Calculated properties

compound; space group; case; lab value; method; harmonic heat capacity at 298 K by r2SCAN [J/(mol K)]
YNiSi3; Cmmm; -; -; r²SCAN, harmonic, at constant volume; 109.0
Y₅Se₃; Pnma; -; -; r²SCAN, harmonic, at constant volume; 192.8
P₂O₅; C2; -; P4O10 (phase not stated): heat capacity 211.71 J/(mol K) (298 K); r²SCAN+rVV10, harmonic, at constant volume; 104.3
LaGaAl; P6/mmm; -; -; r²SCAN, harmonic, at constant volume; 70.5
Hf₁₂Re₃Ir₄₉; Fm3̄m; -; -; r²SCAN, harmonic, at constant volume; 1530
ordered Hf₀.₅Ti₀.₅N; R3̄m; -; -; r²SCAN, harmonic, at constant volume; 38.4
AlTi₃O₆; P2/c; -; -; r²SCAN, harmonic, at constant volume; 183
CsCl-type ScAl; -; -; -; r²SCAN, harmonic, at constant volume; 45.0
PrBi3Se6; P21/m; -; -; r²SCAN+rVV10, harmonic, at constant volume; 243
TaNb2AuC2S; R3m; -; -; r²SCAN, harmonic, at constant volume; 140.7
NiMoN₂; P6₃/mmc; -; -; r²SCAN, harmonic, at constant volume; 72.4
hcp Gd; -; -; heat capacity 37 J/(mol K) (298.15 K, evaluated compilation); r²SCAN, harmonic, at constant volume; 24.6
CsK2Fe8Te8; Immm; -; -; r²SCAN, harmonic, at constant volume; 456
In4Te5; P-3m1; -; -; r²SCAN+rVV10, harmonic, at constant volume; 220.5
PrPt₈P₂; C2/m; -; -; r²SCAN, harmonic, at constant volume; 258
PdAs₂; Pnnm; -; -; r²SCAN, harmonic, at constant volume; 69.9
Ba3La(BO3)3; R-3; -; -; r²SCAN, harmonic, at constant volume; 282
Ti3PtC; R-3c; -; -; r²SCAN, harmonic, at constant volume; 103.5
In₂PbTe; I4̄2d; -; -; r²SCAN+rVV10, harmonic, at constant volume; 97.6
CaAl₂O₄; P2₁/c; -; heat capacity 120.8 J/(mol K) (298.15 K); r²SCAN, harmonic, at constant volume; 119.7
DyPdCd2; Cmcm; -; -; r²SCAN, harmonic, at constant volume; 97.6
ScRu₃Be₂Al₆; P6/mmm; -; -; r²SCAN, harmonic, at constant volume; 253
Ni₂ZnSi₂; P3̄m1; -; -; r²SCAN, harmonic, at constant volume; 111.0
Mg₂HgTe₃; Cc; -; -; r²SCAN, harmonic, at constant volume; 142.8
In2AlN3; Cmc21; -; -; r²SCAN, harmonic, at constant volume; 108.0
Ga₃VO₇; R3m; -; -; r²SCAN, harmonic, at constant volume; 200
Zn₃TeO₆; R3; -; -; r²SCAN, harmonic, at constant volume; 192
LiCaAl₃N₄; I4₁/a; element: Ca; -; r²SCAN, harmonic, at constant volume; 149.4
Ba₂SrTi₂O₇; Fmm2; -; -; r²SCAN, harmonic, at constant volume; 246
Sr₃Y₄O₉; R3; -; -; r²SCAN+rVV10, harmonic, at constant volume; 336
BaZnF₄; Cmc2₁; -; -; r²SCAN+rVV10, harmonic, at constant volume; 133.8
CaYNi₄; F4̄3m; -; -; r²SCAN, harmonic, at constant volume; 141.0